Calculated properties

Q: What does r2SCAN+U give for steedeite (Mn2NaH2Si3BO11)?
A: The effective density of valence states at 300 K is 2.5e+20 per cm³, the distance to the next valence band of its spin is 0.07 eV and the distance to the valence top of the other spin is 1.79 eV.

Task: estimate the r2SCAN result for Ba3GeO5 (I4/mcm).
Answer: electrons per atom (filled shells, Ba 5p) 5.9, band centre from the valence band top (filled shells, Ba 5p) -11.55 eV, electrons per atom (filled shells, Ge 4s) 0.5, band centre from the valence band top (filled shells, Ge 4s) -7.12 eV, electrons per atom (filled shells, Ge 4p) 1.0 and band centre from the valence band top (filled shells, Ge 4p) -4.40 eV

Q: What does r2SCAN with HSE06 band edges give for a Bi-on-Mg antisite defect (Bi_Mg) in orthorhombic BiMg2O6P (No. 62) (4c position, (x, y, z) = (0.41, 0.25, 0.8), growth chemical potentials minimizing the defect's E_form) (remark: further charges may be stable)?
A: The formation energy with Fermi level at valence band top (charge +1) is -1.77 eV, the formation energy with Fermi level at valence band top (charge 0) is 2.37 eV, the formation energy with Fermi level at valence band top (charge -1) is 6.50 eV, the formation energy with Fermi level at valence band top (charge -2) is 11.61 eV and the formation energy with Fermi level at valence band top (charge -3) is 16.76 eV.

Q: What does GAM give for cubic MgCa3O4 (magnesium calcium oxide) (No. 215)?
A: The lowest optical phonon at the zone centre (negative if imaginary) is 187.5 cm⁻¹.

Task: estimate the optB88-vdW result for tetragonal ZnPbTe2 (zinc lead telluride) (No. 123).
Answer: bulk modulus 47 GPa

Q: What does r2SCAN+rVV10 give for monoclinic LaAcI5 (lanthanum actinium iodide) (No. 11)?
A: The magnetic moment is 0.00 μB per atom.

Q: What does SevenNet-l3i5 (machine-learned potential) give for cubic Sr2ScAuO6 (strontium scandium gold oxide) (No. 225)?
A: The lowest optical phonon at the zone centre (negative if imaginary) is -134.6 cm⁻¹.

Q: What does r2SCAN+rVV10 with HSE06 band edges give for N on Te's site in SbSiTe3 (R-3) (in the growth that favours it most)?
A: The formation energy with Fermi level in mid gap is 2.76 eV.

Task: estimate the r2SCAN+SOC result for a Br dopant on a S site (Br_S) in cubic PdBiS (palladium bismuth sulfide) (No. 198) (sublattice concentration 1/8) (remark: doubtful: it includes the strain energy of another functional's geometry).
Answer: substitution energy 0.13 eV

Q: What does r2SCAN give for the (010) surface of Y2Cu2Ag (Cmmm)?
A: The adsorption energy of OH by r2SCAN is -2.13 eV, the adsorption energy of Cl by r2SCAN is -2.71 eV and the adsorption energy of Cl less that of OH by r2SCAN is -0.578 eV.

Q: What does TPSS give for monoclinic ordered K0.4Na0.6Br (No. 12)?
A: The theoretical band gap is 4.44 eV.

Q: What does PBEsol give for In4GeSb2S (I-42m)?
A: The shear modulus (Hill average) is 20.20 GPa, the Young's modulus (Hill average) is 52.74 GPa, the elastic constant C11 is 62.45 GPa, the elastic constant C12 is 37.08 GPa, the elastic constant C13 is 36.09 GPa and the elastic constant C33 is 63.40 GPa.

Task: estimate the r2SCAN result for the (001) facet of tetragonal BaIn4Ge2 (barium indium germanide) (No. 136) (11.2 Å thin film).
Answer: mean distance to the nearest neighbour 2.965 Å, distance between the film's outermost nuclei 9.345 Å and shortest distance between two atoms 2.834 Å

Q: What does r2SCAN give for tetragonal CaYB12 (calcium yttrium boride) (No. 123)?
A: The shear modulus is 93.9 GPa, the Young's modulus is 237 GPa, the Poisson ratio is 0.26, the density is 3.10 g/cm³, the hydrostatic bulk modulus is 168 GPa and the universal anisotropy index is 3.7.

Task: estimate the r2SCAN result for tetragonal Dy4Na5Si4O16F (No. 82).
Answer: strongest Raman line 858 cm-1, strongest Raman line percent of area 27, strongest Raman line efficiency 29 ×10⁻⁹ per cm per sr, total Raman efficiency 110 ×10⁻⁹ per cm per sr and mean electronic permittivity 2.97

Task: estimate the r2SCAN result for tetragonal LaCu2GaGe (lanthanum copper gallium germanide) (No. 129).
Answer: mean Bader charge (La) 1.53 e, mean Bader charge (Cu) -0.37 e, mean Bader charge (Ga) -0.14 e and mean Bader charge (Ge) -0.64 e

Q: What does r2SCAN with spin–orbit coupling give for monoclinic InGeS3 (No. 12) (remark: The undoped crystal's own electrons and holes change the coefficient by 10 μV/K or more up to 10¹⁹ per cm³ at 900 K, and the second set's often at heavier doping and lower temperature too. Those values hang on the gap, and on giving electrons and holes the same relaxation time. r2SCAN usually makes a gap too narrow. HSE06 gives these bands a gap of 1.41 eV)?
A: The undoped Seebeck coefficient (best conducting, 600 K) is -609 μV/K, the undoped Seebeck coefficient (best conducting, 900 K) is -458 μV/K, the undoped Seebeck coefficient (second, 600 K) is -235 μV/K, the undoped Seebeck coefficient (second, 900 K) is -147 μV/K, the undoped Seebeck coefficient (third, 600 K) is -376 μV/K and the undoped Seebeck coefficient (third, 900 K) is -192 μV/K.

Task: estimate the r2SCAN result for hexagonal HoNi4B (holmium nickel boride) (No. 191).
Answer: resistivity times mean free path along worst axis 25.4 ×10⁻¹⁶ Ω m²

Task: estimate the r2SCAN result for tetragonal La-Rh-Pd-Ga compound LaRhPdGa2 (No. 119).
Answer: density of states within about 0.4 eV of the Fermi level 0.593 states/eV per atom

Task: estimate the r2SCAN result for cubic Sr2NH (No. 227).
Answer: hole mass (harmonic mean over directions) 4.405 m_e

Task: estimate the r2SCAN result for monoclinic ZnCu2SiSe2S2 (No. 5).
Answer: elastic constant (C46) 0.7 GPa

Task: estimate the r2SCAN+rVV10 result for rhombohedral Ag3Bi3SnSe8 (silver bismuth tin selenide) (No. 166).
Answer: field gradient Vzz (Ag) 0.55 ×10²¹ V/m², field gradient's asymmetry (Ag) 0.74, field gradient Vzz (Bi) 3.52 ×10²¹ V/m², field gradient's asymmetry (Bi) 0.12, quadrupole coupling size (Bi) 35.9 MHz and highest NQR line (Bi) 5.97 MHz

Task: estimate the r2SCAN result for hexagonal Eu-Ni compound EuNi5 (No. 191).
Answer: resistivity times mean free path along worst axis 11.0 ×10⁻¹⁶ Ω m² and spin polarisation of current -27 %

Q: What does r2SCAN+U+rVV10 give for CsWCl6 (R-3)?
A: The volume is 27.8 Å³ per atom.
Experimentally, CsWCl6 (C2/c) has a volume of 28.68 Å³/atom (diffraction).